compound; symmetry; system; measured; method; remark; result
C4H6O4Zn; P21/c; -; -; r2SCAN+rVV10; -; "elastic constant (C44) 2.4 GPa; elastic constant (C55) 6.8 GPa; elastic constant (C66) 10.1 GPa; elastic constant (C15) -4.9 GPa; elastic constant (C25) -0.9 GPa; elastic constant (C35) -2.7 GPa"
Ca2Ir3Ga; R-3m; -; -; DFT (r2SCAN); -; "mean Bader basin volume (Ca) 12.3 Å³; mean Bader basin volume (Ir) 22.7 Å³; mean Bader basin volume (Ga) 14.0 Å³"
Fe3Pt5; P2/m; Al substituting for Pt (site 4 of 4), 1 in 20; -; DFT-PBEsol; -; substitution energy -1.10 eV
ZrSi3Ge4; R3m; -; -; hybrid DFT (HSE06); -; calculated band gap 0.51 eV
Cu3LaS3; R-3; temperature: 300 K; -; DFT (r2SCAN); -; "cubic forces at classical thermal displacements percent of harmonic 24; four phonon percent of heat carrying phonons scattering 29; tunnelling percent of conductivity 17"
AuPd6Te; Fm-3m; -; -; DFT (r2SCAN); -; energy of formation -0.15 eV per atom
YAgTeSe; Cmm2; -; -; r2SCAN+rVV10; -; "energy above hull 48 meV/atom; cohesive energy 4.43 eV/atom; density 6.30 g/cm³; formation energy with spin-orbit coupling -1.241 eV/atom"
Ge2AsTe4; C2/m; -; -; r2SCAN+rVV10; -; states at the Fermi level 0.32 per eV per atom
Co2Zr2Sc; P4/mbm; -; -; DFT (r2SCAN); -; "reflectance (450 nm) 56 %; reflectance (550 nm) 55 %; reflectance (633 nm) 57 %; reflectance (650 nm) 58 %"
MnFeCoAl; F-43m; -; saturation moment per atom = 0.775 μB (5 K, SQUID magnetometry); r2SCAN + spin-orbit coupling; -; spin magnetisation 0.73 T
Mn3Tm2Si5; P4/mnc; -; -; DFT (r2SCAN); -; energy of formation -0.59 eV per atom
Co2FeSc; Fm-3m; -; -; DFT (r2SCAN); -; net moment 1.26 μB per atom
β-LaSc3(BO3)4; R32; -; LaSc3(BO3)4 (phase not stated): density = 3.8 g/cm³ (single crystal); DFT (r2SCAN); -; "energy above hull 0.0 meV/atom; cohesive energy 7.04 eV/atom; density 3.80 g/cm³"
Zn3Pt2Sc; P6/mmm; -; -; HISS; -; "density of states within about 0.2 eV of the Fermi level 0.480 states/eV per atom; shear modulus (Hill average) 50.59 GPa; Young's modulus (Hill average) 135.9 GPa; elastic constant C11 202.1 GPa; elastic constant C12 117.7 GPa; elastic constant C13 92.53 GPa"
Ir4AgS8; C2/m; -; -; DFT (r2SCAN); -; "shear modulus 53.7 GPa; Young's modulus 140 GPa; Poisson ratio 0.31; density 8.24 g/cm³; hydrostatic bulk modulus 118 GPa; universal anisotropy index 0.43"
SnNa3Si3O9F; C2/m; temperature: 300 K; -; DFT (r2SCAN); -; "cubic forces at classical thermal displacements percent of harmonic 15; four phonon percent of heat carrying phonons scattering 23; tunnelling percent of conductivity 23"
C8H8Ag2N4O5S; P-1; -; -; hybrid DFT (HSE06); -; calculated band gap 2.48 eV
Na2MgH4; I4/mmm; -; -; DFT-PBEsol; -; "lowest optical phonon at the zone centre (negative if imaginary) 99.71 cm⁻¹; mean electronic relative permittivity 3.503; long-wavelength refractive index (mean over directions) 1.872; birefringence (extraordinary less ordinary index) -0.021"
InCuMg6; I4/mmm; -; -; DFT (r2SCAN); metallic, and in good metals electrons carry most of the heat; "bulk over shear modulus 2.67; longitudinal sound speed 4.63 km/s; transverse sound speed 2.31 km/s; mean sound speed 2.59 km/s; Debye temperature 281 K; minimum lattice thermal conductivity 0.68 W/(m K)"
AlFe2O4; P4122; -; -; r2SCAN+U; -; mean electron mass 9.40 electron masses
SnZn3Co2MgSi; P3m1; (1+1) SL; -; MACE-MPA-0 (machine-learned potential); -; volume 15.1 Å³ per atom
M-TaTbO4; -; vacant Tb site (VTb); -; r2SCAN with HSE06 band edges; -; "unpaired electrons outside 4f shells (charge -2) 1; unpaired electrons outside 4f shells (charge -3) 0.00"
La5Ag2Sb; I4/mcm; -; -; DFT (r2SCAN); -; "electrons per atom (filled shells, Sb 5s) 1.5; band centre from the Fermi level (filled shells, Sb 5s) -9.42 eV; electrons per atom (filled shells, Sb 5p) 3.7; band centre from the Fermi level (filled shells, Sb 5p) -2.73 eV"
Ba3Rh4In4; I-43m; -; -; DFT (r2SCAN); -; "field gradient Vzz (In) -17.9 ×10²¹ V/m²; field gradient's asymmetry (In) 0.00; quadrupole coupling size (In) 334 MHz; highest NQR line (In) 55.7 MHz"